wurtzite AlN (P63mc): theory against experiment

Hole mobility at 300 K. Measurements give 14 cm²/(V s) (wurtzite, 300 K, intrinsic). Calculations give 69.15 cm²/(V s) with PBEsol on HSE06 bands + SOC.

Lattice constant a. Measurements give 3.11 Å (2H), 3.112 Å (wurtzite) and 3.111 Å (wurtzite). Calculations give 3.102 Å with revPBE+D3, 3.105 Å with HSE, 3.101 Å with r2SCANh, 3.121 Å with optB86b-vdW, 3.092 Å with r2SCAN0, 3.114 Å with GGA-PBEsol, 3.098 Å with r2SCAN+D3, 3.13 Å with GGA-PBE, 3.105 Å with PBE0, 3.114 Å with AM05, 3.107 Å with r²SCAN, 3.123 Å with optB88-vdW, 3.094 Å with LDA and 3.13 Å with BEEF-vdW.

Entropy at 300 K. In the lab it is 20.17 J/(mol K) (standard entropy, 298.15 K). Calculations give 21.12 J/(K mol AlN) with PET-OMAD-S (machine-learned potential), 20.84 J/(K mol AlN) with GGA-PBEsol, 20.26 J/(K mol AlN) with LDA and 19.63 J/(K mol AlN) with r²SCAN.

Bulk modulus. Measurements give 201 GPa (ceramic, hot pressed, 1% porosity), 210 GPa (wurtzite, 300 K, adiabatic, derived from single-crystal stiffnesses) and 200 GPa. Calculations give 204 GPa with B3LYP, 198.6 GPa with PET-MAD-S 1.6+D3(BJ) (machine-learned potential), 197.6 GPa with vdW-DF-cx, 210.6 GPa with r²SCAN, 195.8 GPa with PET-OMat-S+D3(BJ) (machine-learned potential), 204.7 GPa with revPBE+D3(BJ), 212.2 GPa with HSE, 193.3 GPa with GGA-PBE, 236.2 GPa with MEAM (force field), 181.2 GPa with BLYP, 206 GPa with the RPA on the bulk modulus (on r2SCAN's orbitals), 213.9 GPa with rSCAN, 201.2 GPa with AM05 and 213 GPa with PBE0.

Electronic dielectric constant. In the lab it is 4.6. Calculations give 4.2 with r²SCAN, 4.19 with r2SCAN with independent particles and r2SCAN's gap, on the r2SCAN structure, 4.2 with r2SCAN, on the r2SCAN+rVV10 structure, 4.48 with revPBE+D3, 4.15 with HSEsol, 3.97 with r2SCAN shifted to the HSE06 gap, 4.476 with LDA, 4.564 with GGA-PBEsol, 4.542 with GGA-PBE, 4.513 with PBE+D3(BJ)-ATM, 4.51 with PW91, 4.19 with r2SCAN+D3(BJ)-ATM, 4.188 with r2SCAN+D4 and 4.14 with HSE.

Formation energy. Measurements give -318 kJ/mol, or -1.65 eV/atom (formation enthalpy, hexagonal, 298.15 K) and -318 kJ/mol, or -1.648 eV/atom (formation enthalpy, hexagonal, 298 K). Calculations give -1.498 eV/atom with GGA-PBEsol, -1.524 eV/atom with PBE0, -1.545 eV/atom with SevenNet-0+D3(BJ) (machine-learned potential), -1.675 eV/atom with r2SCAN+D3, -1.623 eV/atom with vdW-DF2, -1.631 eV/atom with r²SCAN, -1.266 eV/atom with N12, -1.555 eV/atom with LAK, -1.649 eV/atom with PET-MAD-S 1.6 (machine-learned potential), -1.553 eV/atom with MACE-MPA-0+D3(BJ) (machine-learned potential), -1.598 eV/atom with HSEsol, -1.595 eV/atom with vdW-DF3-opt2, -1.407 eV/atom with GGA-PBE and -1.511 eV/atom with HSE.

Polarization. In the lab it is 5.5 μC/cm² (spontaneous polarisation, wurtzite, along c, magnitude, from stacking fault potential, uncertainty 0.032, electron holography). Calculations give 134.6 μC/cm² with r2SCAN, at 0 K, by one route and 135 μC/cm² with r²SCAN.

Transverse speed of sound. In the lab it is 6360 m/s, or 6.36 km/s. Calculations give 6.158 km/s with GGA-PBE, 6.402 km/s with rSCAN, 5.988 km/s with SevenNet-l3i5 (machine-learned potential), 6.112 km/s with LDA, 6.067 km/s with GGA-PBEsol, 6.39 km/s with r²SCAN, 6 km/s with PET-OMAD-S (machine-learned potential), 6.119 km/s with PBE+D3(BJ), 6.136 km/s with revPBE+D3(BJ), 4.673 km/s with CHGNet 0.3.0 (machine-learned potential), 6.163 km/s with PW91, 6.146 km/s with PET-OMat-S+D3(BJ) (machine-learned potential), 5.749 km/s with MACE-MPA-0+D3(BJ) (machine-learned potential) and 6.344 km/s with HSE.

C44. Experiment gives 125 GPa, 118 GPa, 120 GPa (wurtzite, 300 K) and 124 GPa (wurtzite). Calculations give 130 GPa with r2SCAN0, 126 GPa with B3LYP, 113 GPa with vdW-DF3-opt2, 112.2 GPa with GGA-PBE, 124 GPa with r²SCAN, 128 GPa with LAK, 104.1 GPa with PET-OMAD-S (machine-learned potential), 123 GPa with PBE0, 111.6 GPa with PW91, 110.5 GPa with PET-OMat-S (machine-learned potential), 115 GPa with BEEF-vdW, 111.7 GPa with GGA-PBEsol, 109.9 GPa with SevenNet-l3i5 (machine-learned potential) and 115.5 GPa with LDA.

Thermal expansion at 300 K. Experiment gives 4 10⁻⁶/K (wurtzite), 4.8 10⁻⁶/K (wurtzite, ceramic, 298 to 873 K) and 4.3 10⁻⁶/K (wurtzite, ceramic, 293 to 473 K, hot-pressed). Calculations give 3.36 10⁻⁶/K with PET-OMAD-S (machine-learned potential), 2.738 10⁻⁶/K with LDA, 2.9 10⁻⁶/K with fully quasi-harmonic phonons in HSE06 (with r2SCAN's k-mesh correction), 2.9 10⁻⁶/K with first-order quasi-harmonic phonons in HSE06 (with r2SCAN's k-mesh correction), 2.86 10⁻⁶/K with r²SCAN and 2.964 10⁻⁶/K with GGA-PBEsol.